La3Sc2AlO9 (P21/c, #14); HSE06 hybrid DFT; calculated direct band gap: 6.06 eV
SnSb3As (Cc, #9); HSE06 hybrid DFT; calculated direct band gap: 0.85 eV; calculated fundamental gap including spin–orbit effects: 0.50 eV; calculated minimum direct band gap with spin-orbit coupling: 0.82 eV
C15H16Cl4S2Sn (C2/c, #15); HSE06 hybrid DFT; calculated direct band gap: 2.64 eV; calculated fundamental gap including spin–orbit effects: 2.55 eV; calculated minimum direct band gap with spin-orbit coupling: 2.65 eV
Ba3NS (C2/c, #15); HSE06 hybrid DFT; calculated direct band gap: 0.37 eV
C3H7ClOSn (P21/c); HSE06 hybrid DFT; calculated direct band gap: 4.11 eV; calculated fundamental gap including spin–orbit effects: 4.09 eV; calculated minimum direct band gap with spin-orbit coupling: 4.09 eV
YBiO4 (C2/c, #15); GW (G₀W₀@r2SCAN); calculated direct band gap: 2.47 eV; Z(VBM): 0.72; Z_CBM: 0.78; calculated fundamental gap including spin–orbit effects: 2.40 eV; calculated minimum direct band gap with spin-orbit coupling: 2.50 eV
tetragonal perovskite TiSnO3 (P4mm, #99); HSE06 hybrid DFT; calculated direct band gap: 3.32 eV; calculated fundamental gap including spin–orbit effects: 2.13 eV [observed: TiSnO3 (R-3): band gap 1.82 eV (powder, diffuse reflectance)]
BiGaO3 (Pcca); r2SCAN meta-GGA; calculated direct band gap: 2.45 eV